Computed values

tetragonal ordered Sc0.5In0.5N [P4/mmm, No. 123] | PBE | mean linear thermal expansion coefficient at 300 K: 11.30 10⁻⁶/K | mean Grüneisen parameter at 300 K: 2.165 | heat capacity at constant pressure at 300 K: 42.14 J/(mol K) | entropy at 298.15 K: 43.20 J/(mol K)
tetragonal IrHg2 [P4/mmm, No. 123] | PET-OMAD-S (machine-learned potential) | lowest optical phonon at the zone centre (negative if imaginary): 67.34 cm⁻¹ | mean linear thermal expansion coefficient at 300 K: 8.626 10⁻⁶/K | thermal expansion coefficient across the c axis at 300 K: 8.244 10⁻⁶/K | thermal expansion coefficient along the c axis at 300 K: 9.390 10⁻⁶/K | mean Grüneisen parameter at 300 K: 1.658 | heat capacity at constant pressure at 300 K: 73.98 J/(mol K)
cubic BP | PBEsol | mean linear thermal expansion coefficient at 300 K: 2.861 10⁻⁶/K | mean Grüneisen parameter at 300 K: 0.690 | heat capacity at constant pressure at 300 K: 29.38 J/(mol K) | entropy at 298.15 K: 19.952 J/(mol K) [measured: linear thermal expansion coefficient = 3.65 10⁻⁶/K (zincblende), heat capacity = 30.25 J/(mol K) (zincblende, 298.15 K), standard entropy = 26.8 J/(mol K) (zincblende, 298.15 K)]
zinc-blende CdSe [F-43m] | PBE | mean linear thermal expansion coefficient at 300 K: 6.105 10⁻⁶/K | mean Grüneisen parameter at 300 K: 0.614 | heat capacity at constant pressure at 300 K: 48.50 J/(mol K) | entropy at 298.15 K: 88.18 J/(mol K) [measured: CdSe (P63mc): linear thermal expansion coefficient = 3.8 10⁻⁶/K (300 K), heat capacity = 48.46 J/(mol K); CdSe (α, P63mc): standard entropy = 86.5 J/(mol K) (298 K)]
tetragonal Pd2AgCd [I4/mmm, No. 139] | a learned potential, harmonic, on a structure that the potential relaxed and DFT didn't | ratio of the lowest phonon gap's upper edge to its lower (1 if there is no gap) by a learned potential: 1 | zero-point energy by a learned potential: 24.6 meV per atom | vibrational entropy at 298 K by a learned potential: 155.2 J/(mol K)
tetragonal MgSnSb2 [P-4m2, No. 115] | PBEsol, quasi-harmonic to first order, at constant pressure, with the electrons' part, if any | heat capacity at constant pressure at 300 K by PBEsol: 95.6 J/(mol K)
CoS2 [Pa-3], double counting: fixed, kelvin: 600 | PBEsol+DMFT at 600 K with a fixed double counting, paramagnetic | paramagnet's gap by DMFT: 0.0 eV | mass enhancement by DMFT: 2.7 | electronic heat capacity coefficient γ by DMFT, per formula unit: 17.3 mJ/(mol K²) | paramagnet's largest lasting local moment along one axis by DMFT: 0.8 μB | largest instantaneous local moment along one axis by DMFT: 1.53 μB [measured: CoS2 (Pa-3): band gap = 0 eV (a metal, no gap), Sommerfeld coefficient = 21 mJ/(mol K²) (ferromagnetic state)]
tetragonal Ti2CN [P4/mmm, No. 123] | PET-OMAD-S (machine-learned potential) | mean linear thermal expansion coefficient at 300 K: 6.888 10⁻⁶/K | mean Grüneisen parameter at 300 K: 1.767 | heat capacity at constant pressure at 300 K: 70.48 J/(mol K) | entropy at 298.15 K: 52.72 J/(mol K) [measured: TiC0.5N0.5 (alloy, Fm-3m): linear thermal expansion coefficient = 8.8 10⁻⁶/K (298 to 1273 K, high-temperature powder XRD)]
tetragonal LuCu2Si2 [I4/mmm, No. 139] | PET-OMAD-S (machine-learned potential) | lowest optical phonon at the zone centre (negative if imaginary): 88.34 cm⁻¹ | mean linear thermal expansion coefficient at 300 K: 9.928 10⁻⁶/K | mean Grüneisen parameter at 300 K: 1.387 | heat capacity at constant pressure at 300 K: 114.20 J/(mol K) | entropy at 298.15 K: 155.00 J/(mol K)
antiperovskite Sc3InC | PET-OMAD-S (machine-learned potential) | lowest optical phonon at the zone centre (negative if imaginary): 138.2 cm⁻¹ | mean linear thermal expansion coefficient at 300 K: 7.657 10⁻⁶/K | mean Grüneisen parameter at 300 K: 1.151 | heat capacity at constant pressure at 300 K: 109.95 J/(mol K) | entropy at 298.15 K: 133.00 J/(mol K)
trigonal AgCuAl [P3m1, No. 156] | PBEsol | lowest optical phonon at the zone centre (negative if imaginary): 83.28 cm⁻¹ | mean linear thermal expansion coefficient at 300 K: 17.79 10⁻⁶/K | thermal expansion coefficient across the c axis at 300 K: 19.82 10⁻⁶/K | thermal expansion coefficient along the c axis at 300 K: 13.71 10⁻⁶/K | mean Grüneisen parameter at 300 K: 2.371 | heat capacity at constant pressure at 300 K: 73.83 J/(mol K)
tetragonal LuAsO4 [I41/amd, No. 141] | PET-OMAD-S (machine-learned potential) | lowest optical phonon at the zone centre (negative if imaginary): 95.95 cm⁻¹ | mean linear thermal expansion coefficient at 300 K: -0.802 10⁻⁶/K | mean Grüneisen parameter at 300 K: -0.114 | heat capacity at constant pressure at 300 K: 114.90 J/(mol K) | entropy at 298.15 K: 133.38 J/(mol K)
cubic Be5Pd [F-43m, No. 216] | LDA | lowest optical phonon at the zone centre (negative if imaginary): 288.5 cm⁻¹ | mean linear thermal expansion coefficient at 300 K: 10.39 10⁻⁶/K | mean Grüneisen parameter at 300 K: 1.538 | heat capacity at constant pressure at 300 K: 103.74 J/(mol K) | entropy at 298.15 K: 79.44 J/(mol K)
cubic TiNb3C4 [Pm-3m, No. 221] | PET-OMAD-S (machine-learned potential) | mean linear thermal expansion coefficient at 300 K: 7.755 10⁻⁶/K | mean Grüneisen parameter at 300 K: 2.173 | heat capacity at constant pressure at 300 K: 149.44 J/(mol K) | entropy at 298.15 K: 138.24 J/(mol K)
rock-salt YS | PBEsol, quasi-harmonic to first order, at constant pressure | heat capacity at constant pressure at 300 K by PBEsol: 47.2 J/(mol K)
rhombohedral Lu3GaO6 [R-3, No. 148] | a learned potential, harmonic, on a structure that the potential relaxed and DFT didn't | ratio of the lowest phonon gap's upper edge to its lower (1 if there is no gap) by a learned potential: 1.04 | zero-point energy by a learned potential: 62.2 meV per atom | vibrational entropy at 298 K by a learned potential: 204 J/(mol K)